When GaSe (P-6m2) is calculated with r²SCAN+rVV10, the hole mass in the heaviest direction is 1.60 mₑ, the holes' distance to the next band at their edge is 1.30 eV, the electrons' least distance to the next band, among the states near their edge is 0.04 eV, the holes' least distance to the next band, among the states near their edge is 1.10 eV and the mean electron mass within the layers is 0.25 mₑ. When it is measured, the hole mass is 1.1 m_e (epsilon (AB stacking), in the basal plane, 85 K, ARPES). We ran r²SCAN+rVV10 on rhombohedral Ge1 Sb2 Se4 (R-3m, rhombohedral) and found that its hole mass in the heaviest direction is 0.31 mₑ, its holes' distance to the next band at their edge is 1.40 eV, its electrons' least distance to the next band, among the states near their edge is 0.54 eV, its holes' least distance to the next band, among the states near their edge is 1.06 eV, its distance from the electrons' edge to the other spin's is 0.00 eV and its distance from the holes' edge to the other spin's is 0.00 eV. When trigonal Hf1 Li2 N2 (P-3m1, trigonal) is calculated with r2SCAN, the hole mass in the heaviest direction is 3.24 mₑ, the holes' distance to the next band at their edge is 0.00 eV, the electrons' least distance to the next band, among the states near their edge is 2.62 eV, the holes' least distance to the next band, among the states near their edge is 0.00 eV, the distance from the electrons' edge to the other spin's is 0.00 eV and the distance from the holes' edge to the other spin's is 0.00 eV. When monoclinic I4 Pb1 Sn1 (P21/m, monoclinic) is calculated with r2SCAN, the hole mass in the heaviest direction is 4.70 mₑ, the holes' distance to the next band at their edge is 0.04 eV, the electrons' least distance to the next band, among the states near their edge is 0.00 eV, the holes' least distance to the next band, among the states near their edge is 0.00 eV, the distance from the electrons' edge to the other spin's is 0.00 eV and the distance from the holes' edge to the other spin's is 0.00 eV. We ran r2SCAN on tetragonal Li2 S4 Si1 Sr1 (I-42m, tetragonal) and found that its hole mass in the heaviest direction is 1.20 mₑ, its holes' distance to the next band at their edge is 0.41 eV, its electrons' least distance to the next band, among the states near their edge is 1.41 eV and its holes' least distance to the next band, among the states near their edge is 0.35 eV. When rhombohedral Ag1 Bi1 Te2 (R-3m, rhombohedral) is calculated with r2SCAN, the hole mass in the heaviest direction is 0.221 mₑ, the holes' distance to the next band at their edge is 0.36 eV and the complexity factor of the electrons is 9.7. We ran r2SCAN on orthorhombic Ba2 O5 Tl2 (Pnma, orthorhombic) and found that its hole mass in the heaviest direction is 0.72 mₑ, its holes' distance to the next band at their edge is 0.57 eV, its electrons' least distance to the next band, among the states near their edge is 0.13 eV, its holes' least distance to the next band, among the states near their edge is 0.33 eV, its distance from the electrons' edge to the other spin's is 0.00 eV and its distance from the holes' edge to the other spin's is 0.00 eV. When monoclinic Br1 Cu1 Te2 (P21/c, monoclinic) is calculated with r²SCAN+rVV10, the hole mass in the heaviest direction is 2.43 mₑ, the holes' distance to the next band at their edge is 0.15 eV, the electrons' least distance to the next band, among the states near their edge is 0.23 eV, the holes' least distance to the next band, among the states near their edge is 0.00 eV and the mean electron mass within the layers is 0.95 mₑ.